Measured properties

- K3W2Cl9 (P63/m, Z = 2, diffraction): conventional cell volume (measured) 724 Å³
- Al8C3N4 (R3m, hexagonal axes, 45 atoms per cell, diffraction): conventional cell volume (measured) 491.8 Å³
- Ar (fcc, Fm-3m, 4 atoms per cell, 34 K): conventional cell volume (measured) 150.6 Å³
- C22H12S (P21, 70 atoms per cell, 298 K, diffraction): conventional cell volume (measured) 698.6 Å³
- C8H13OS (P-1, 46 atoms per cell, 293 K, diffraction): conventional cell volume (measured) 432.1 Å³
- ScSnPt (P-62c, 18 atoms per cell, diffraction): conventional cell volume (measured) 344.4 Å³
- Ga3Ni5 (Cmmm, 16 atoms per cell, diffraction): conventional cell volume (measured) 190.8 Å³
- PbI2 (P3m1, Z = 3, diffraction): conventional cell volume (measured) 376.5 Å³
- C9H17NO6 (P21, Z = 2, 293 K, diffraction): conventional cell volume (measured) 547.4 Å³
- K2Ga3 (I4/mmm, 20 atoms per cell, X-ray diffraction): conventional cell volume (measured) 558.2 Å³
- TaFeSb (cubic half-Heusler, F-43m, 12 atoms per cell, ceramic, powder XRD): conventional cell volume (measured) 209.4 Å³
- AlBi2Te2BrCl4 (C2/c, 80 atoms per cell, 100 K, diffraction): conventional cell volume (measured) 2349 Å³
- MoO3 (orthorhombic layered alpha, Pnma, 16 atoms per cell, powder XRD): conventional cell volume (measured) 202.9 Å³
- FeSn2 (CuAl2 type, I4/mcm, 12 atoms per cell, X-ray diffraction): conventional cell volume (measured) 224.3 Å³
- TbFe4Cu3O12 (Im-3, 40 atoms per cell, 300 K, diffraction): conventional cell volume (measured) 392.6 Å³
- ZrVF6 (Fm-3m, 32 atoms per cell, diffraction): conventional cell volume (measured) 535.6 Å³
- MoSe2 (drysdallite, P63/mmc, Z = 2): conventional cell volume (measured) 121 Å³
- LiH3C3SNO3F3 (P21/c, 60 atoms per cell, 173 K, diffraction): conventional cell volume (measured) 762.8 Å³
- La (Fm-3m, 4 atoms per cell, diffraction): conventional cell volume (measured) 149.2 Å³
- AgCrS2 (rhombohedral, R3m, hexagonal axes, 12 atoms per cell, 300 K, hexagonal setting, neutron powder diffraction): conventional cell volume (measured) 217.6 Å³
- Ca2V2Se3O15 (Pnma, 88 atoms per cell, 296 K, diffraction): conventional cell volume (measured) 1270 Å³
- UIrSi3 (tetragonal BaNiSn3-type, I4mm, Z = 2, powder X-ray diffraction): conventional cell volume (measured) 173.4 Å³
- In7Pt3 (Im-3m, 40 atoms per cell, 293 K, diffraction): conventional cell volume (measured) 837.9 Å³
- Cs2PtCl6 (Fm-3m, Z = 4, powder): conventional cell volume (measured) 1058 Å³
- AgH6C5N3O2 (Fdd2, 272 atoms per cell, 120 K, diffraction): conventional cell volume (measured) 3131 Å³
- C4H4O3Cl4 (P21/c, Z = 4, 293 K, diffraction): conventional cell volume (measured) 876.7 Å³
- BaCo2P2 (ThCr2Si2-type tetragonal, I4/mmm, Z = 2, powder XRD): conventional cell volume (measured) 179.8 Å³
- Y4FeGa12 (Im-3m, Z = 2): conventional cell volume (measured) 628.3 Å³
- Na2O (fluorite, Fm-3m, Z = 4, X-ray diffraction): conventional cell volume (measured) 171 Å³
- C7H3BrFNO3 (P21, 32 atoms per cell, 173 K, diffraction): conventional cell volume (measured) 399.3 Å³
- Al2O3 (R-3c, hexagonal axes, 30 atoms per cell, diffraction): conventional cell volume (measured) 254.9 Å³
- TiC (fcc, Fm-3m, 8 atoms per cell, 298 K): conventional cell volume (measured) 80.94 Å³